Simulation summary

Calculations on Cs₃GeTeS₃ (space group C2/m) with r2SCAN meta-GGA yield an atomic volume of 41.7 Å³/atom.

Calculations on PbCd3Se2Te2 (space group Cm) with HISS yield an atomic volume of 32.9 Å³/atom.

With GGA-PBEsol, we obtain for Sr₄ZnCdBi₄ (space group Cm) an atomic volume of 33.5 Å³/atom.

Calculations on InSnBSe₅ (space group P3) with r2SCAN+rVV10 yield an atomic volume of 23.8 Å³/atom.

With r2SCAN meta-GGA, we obtain for Sc11Ag4In9 (space group Cmmm) an atomic volume of 21.6 Å³/atom.

With GGA-PBEsol, we obtain for Ti2CGe MAX phase (space group P63/mmc) (+1% biaxial strain in the (10-10) plane) an atomic volume of 13.2 Å³/atom.

Measurements on Mo (Im-3m) find a volume of 15.59 Å³/atom (diffraction). Calculations on A15 molybdenum with r2SCAN meta-GGA yield an atomic volume of 15.9 Å³/atom.

With r2SCAN meta-GGA, we obtain for TaV₃Sn₄ (space group Amm2) an atomic volume of 20.0 Å³/atom.

With r2SCAN+rVV10, we obtain for SnTa₃Te₆ (space group P6₃/mcm) an atomic volume of 28.7 Å³/atom.

With r2SCAN meta-GGA, we obtain for TiMnFe₄ (space group F4̄3m) an atomic volume of 12.9 Å³/atom.

With r2SCAN+SOC, we obtain for Y₂RePt₃Si₄ (space group P4̄m2) an atomic volume of 17.1 Å³/atom.

With optB88-vdW, we obtain for Sc₂In₂AlN₅ (space group R3̄m) (P = 4.5 GPa) an atomic volume of 11.4 Å³/atom.

Calculations on NiCu6Ge (space group P-6m2) with GGA-PBEsol yield an atomic volume of 11.6 Å³/atom.

With r2SCAN meta-GGA, we obtain for Sc6Zn2ON (space group Fm-3m) an atomic volume of 16.6 Å³/atom.

With SG4, we obtain for ordered Ba₀.₂₅Ca₀.₇₅Se (space group P4/mmm) (P = 2 GPa) an atomic volume of 27.1 Å³/atom.

With SG4, we obtain for ZrRhNiCu (space group Pmmm) an atomic volume of 13.8 Å³/atom.

With vdW-DF3-opt2, we obtain for Cs₂MgGeCl₆ (space group Fm3̄m) an atomic volume of 27.4 Å³/atom.

Calculations on a random alloy of CuGa0.625B0.375S2 (space group I-42d) with r2SCAN meta-GGA yield an atomic volume of 16.8 Å³/atom.

With HSE06 hybrid DFT, we obtain for Ca₃Cu₁₂NiO₁₆ (space group Fmm2) an atomic volume of 10.7 Å³/atom.

With GGA-PBEsol, we obtain for BaMgAl₃ (space group I4̄m2) an atomic volume of 24.4 Å³/atom.

With r2SCAN meta-GGA, we obtain for Ni₃TlBiS₂ (space group R3̄m) an atomic volume of 17.5 Å³/atom.

Calculations on Ag₂InBi₃ (space group Amm2) ((001)-plane biaxial strain: +0.5%) with r2SCAN meta-GGA yield an atomic volume of 26.7 Å³/atom.

Calculations on a random alloy of Cu₁.₂₅Ag₀.₇₅CdSiS₄ (space group Pmn2₁) with r2SCAN meta-GGA yield an atomic volume of 20.2 Å³/atom.

With r2SCAN meta-GGA, we obtain for K₂Cu₂ThS₄ (space group C2/m) an atomic volume of 23.2 Å³/atom.

With r2SCAN meta-GGA, we obtain for MgIrAgIn (space group F4̄3m) an atomic volume of 17.0 Å³/atom.

Calculations on Ta3CrAl2C2 (space group P3m1) (+2% biaxial strain in the (0001) plane) with SevenNet-l3i5 (machine-learned potential) yield an atomic volume of 14.1 Å³/atom.

Measurements on InS (Pnnm) at ambient pressure find a volume of 23.29 Å³/atom (diffraction). Calculations on indium monosulfide (space group P6₃/mmc) (P = 4 GPa) with PET-OMAD-S+D3(BJ) (machine-learned potential) yield an atomic volume of 22.8 Å³/atom.

With r2SCAN meta-GGA, we obtain for MoNiAs (space group P6̄2m) an atomic volume of 13.4 Å³/atom.

With r2SCAN meta-GGA, we obtain for La₂Ni₇P₄ (space group Pmn2₁) an atomic volume of 14.4 Å³/atom.

Experiment gives La5Ti4O15 (P-3c1) a volume of 12.33 Å³/atom (293 K, diffraction). With r2SCAN meta-GGA, we obtain for La₅Ti₄O₁₅ (space group P3̄c1) an atomic volume of 12.3 Å³/atom.

Calculations on Rb₄ZnP₂ (space group R3̄m) with HSE06 hybrid DFT yield an atomic volume of 38.9 Å³/atom.

With optPBE-vdW, we obtain for ordered PtIn₀.₅Ga₀.₅ (space group P4/mmm) an atomic volume of 17.1 Å³/atom.